First-principles data

compound, symmetry, case, functional, result, lab value
BaMg6Ga2, No. 123, -, DFT-r2SCAN, 5d-projected local density of states at the Fermi level per eV per barium atom 0.51; 4s-projected local density of states at the Fermi level per eV per gallium atom 0.071; 4p-projected local density of states at the Fermi level per eV per gallium atom 0.55, -
MgRu2O6, No. 162, -, DFT-r2SCAN, Mg-site V_zz 0.18 ×10²¹ V/m²; η of the EFG at Mg 0.00; size of the Mg NMR quadrupolar coupling C_Q 0.864 MHz; maximum magnesium nuclear quadrupole resonance (NQR) frequency 0.259 MHz; Ru-site V_zz 1.23 ×10²¹ V/m²; η of the EFG at Ru 0.00, -
Y3PN5, No. 140, -, DFT-HSE06, maximum absolute site-projected moment within N spheres 0.50 Bohr magnetons, -
CsBrF4, No. 71, -, DFT-r2SCAN, max. polar LO freq. 567 1/cm, -
HfFe4Ir, No. 216, -, DFT-r2SCAN, L* 82; a* 0.00; CIELAB yellow-blue coordinate b* 6; C* value in CIELAB color space 6, -
BaCa2Bi2, No. 164, valence-band holes, HSE06+SOC, "Seebeck coefficient (1e+18 cm⁻³ doping, 900 K) 649 μV/K; Seebeck coefficient (1e+19 cm⁻³ doping, 900 K) 486 μV/K; Seebeck coefficient (1e+20 cm⁻³ doping, 900 K) 298 μV/K; Seebeck coefficient (1e+21 cm⁻³ doping, 900 K) 142 μV/K", -
C8H16Cu4I4S4, No. 85, -, r2SCAN+rVV10, I 5p PDOS per atom integrated over occupied states 5.5; barycentre of the filled part of the I 5p band referenced to the valence band edge E_v -2.34 eV, -
LiInSn2, P4/mmm, (100) surface, DFT-r2SCAN, specific surface energy 0.39 J m-2, -
FeSn2GeS4, No. 1, -, DFT-HSE06, calculated minimum direct energy gap 2.42 eV, -
Pd4Pt5Zn2, No. 12, -, DFT-r2SCAN, ε′(633 nm) -14; absorptive part ε_2 of the complex permittivity for 633 nm light 21, -
LuTiSbO6, No. 149, fixed LuHfSbO6 cell, DFT-HSE06, calculated smallest valence-to-conduction band gap at the same k-point 4.135 eV, -
Ag3IrCl6F2, No. 12, -, DFT-HSE06, calculated band gap 0.00 eV, -
In6WO12, No. 148, compare: mixture, RPBE, volume V from the Hammer–Hansen–Nørskov functional (RPBE) 13.13 A^3/atom; energy of formation E_f at the RPBE level -1.497 eV atom⁻¹, volume 12.19 Å³/atom (diffraction)
CuGa2Se3I, Cm, -, r2SCAN+rVV10, hull distance 21 meV/atom; cohesive energy 3.40 eV atom⁻¹; theoretical density 5.39 g/cm3; ΔE_f with SOC -0.571 eV atom⁻¹, -
NaBiCd2F8, No. 139, -, DFT-r2SCAN, m* of holes parallel to the (001) plane 2.7 m_0; hole mass parallel to the c-axis 33 m_0, -
Pd6CuIn5, No. 71, -, DFT-r2SCAN, second-order elastic constant C44 61.3 GPa; second-order elastic constant C55 10.2 GPa; second-order elastic constant C66 64.0 GPa, -